DFT results

Crystal & Symmetry & Case & Functional & Remark & Result & observed \\
\hline
NaBiS2 & R-3m & no spin & DFT (PBE) & - & calculated energy band gap 1.45 eV & NaBiS2 (alloy, Fm-3m): band gap = 1.4 eV (nanostructure, optical absorption) \\
hexagonal MoTiN$_2$ & P$\bar{6}$m2 & - & DFT-LDA & - & near-Fermi-level density of states (DOS, window half-width ≈ 0.2 eV) 0.351 states/eV per atom; ⟨v$_F$⟩ 2.077 10⁵ m/s & - \\
Pd2In3 & P-3m1 & - & DFT-LDA & - & calculated energy band gap 0.00 eV & - \\
rhombohedral MgBi$_2$Te$_4$ & R$\bar{3}$m & - & r2SCAN+rVV10 & - & formation enthalpy -0.48 eV/atom & - \\
TaO(AsO4) & Cc & - & DFT (r2SCAN) & - & static dielectric constant ε$_0$ 30.7 & - \\
rhombohedral PdLi$_3$H$_7$ & R3m & - & DFT (r2SCAN) & - & density 2.39 g/cm³ & - \\
zinc-blende MgTe & - & - & DFT (PBEsol) & - & density 3.776 g/cm³; mean nearest-neighbor separation 2.789 Å; a-axis length 6.441 Å; average Mg-site bond length (4 nearest neighbors) 2.789 Å & a = 6.42 Å (zincblende); MgTe (wurtzite, P63mc): density = 3.85 g/cm³ \\
Th2PoTe & Fm-3m & - & r2SCAN+rVV10 & - & formation enthalpy -1.10 eV/atom & - \\
trigonal MgGeN$_2$ & P3m1 & - & DFT-LDA & doubtful: the gap is so narrow that the bands may be inverted & electron effective mass 0.11 mₑ & - \\
C15 Al$_2$Y & - & - & DFT (r2SCAN) & - & total magnetic moment per atom 0.00 μ_B/atom & - \\
rhombohedral BaPoF$_6$ & R$\bar{3}$ & - & DFT (r2SCAN) & - & atomic volume 15.4 Å^3/atom & - \\
low-cristobalite GaPO$_4$ & - & - & DFT (r2SCAN) & - & electronic part of the relative permittivity (ε$_{el}$) 2.54 & GaPO4 (P3121): electronic permittivity = 2.57 (optical) \\
monoclinic W$_2$O$_5$Cl$_2$ & C2/c & - & r2SCAN+rVV10 & - & density 5.43 g/cm³; energy above the lowest-energy combination of other phases 10 meV per atom; E$_{coh}$ per atom 5.78 eV/atom & - \\
tetragonal SnHfN$_2$ & P4/nmm & - & hybrid DFT (HSE06) & - & total magnetic moment per atom 0.00 μ_B/atom & - \\
hexagonal AuRbPo & P6$_3$/mmc & - & DFT-LDA & - & atomic volume 33.4 Å^3/atom & - \\
rhombohedral InMg$_2$BiO$_6$ & R3 & - & DFT (r2SCAN) & - & total magnetic moment per atom 0.00 μ_B/atom & - \\
4H polytype of SiC containing 10^18.6 Ga dopant atoms/cm³ after growth at 1600 °C with anion share 1 & - & - & VASP (PBEsol with hybrid band edges) & in holes, at the solubility limit & base-10 logarithm of the doping limit per cm³ 15.26 & - \\
TaWN & P3m1 & on the lattice of TaWC & DFT (r2SCAN) & - & resistivity–mean free path product in the basal plane 7.113 10⁻¹⁶ Ω m²; ρ$_{0λ}$ along c 5.615 10⁻¹⁶ Ω m² & - \\
cubic RuZrLiGe & F$\bar{4}$3m & - & linear response in PBEsol & - & electron-phonon coupling constant λ 0.95 & - \\
cubic BeBaF$_4$ & F$\bar{4}$3m & - & hybrid DFT (HSE06) & - & calculated direct gap E$_g$^dir 8.01 eV & - \\
SiS2 & P21/c & sheet, 1 layer & PBE+D3(BJ) & - & cleavage energy 0.25 J/m² & - \\
Na2CaHg & P4mm & - & r2SCAN+rVV10 & - & spectral bandwidth of optical hyperbolicity 0.00 eV; metric chroma (C*) 10; L* value 92; a* value -1; CIELAB b* 9; minimum principal-axis plasma energy ħω_p,min 4.34 eV & - \\
MgScVO4 & Imma & - & DFT (r2SCAN) & - & formation enthalpy -3.14 eV/atom & - \\
tetragonal Bi$_2$GaAu & P4/mmm & - & PET-OMAD-S (machine-learned potential) & - & formation enthalpy 0.08 eV/atom & - \\